DFT results

crystal; symmetry; case; measured; theory; result
SrTiGe2O7; C2; at 600 K; -; r²SCAN; "median phonon MFP for thermal transport 4.5 nm; κ-weighted median phonon speed 2.9 km/s; median relaxation time of heat-carrying phonons 1.4 ps"
gamma-cuprous bromide; -; -; volume 23.03 Å³/atom (diffraction); HSE06+D3; average volume per atom 22.2 Å3/atom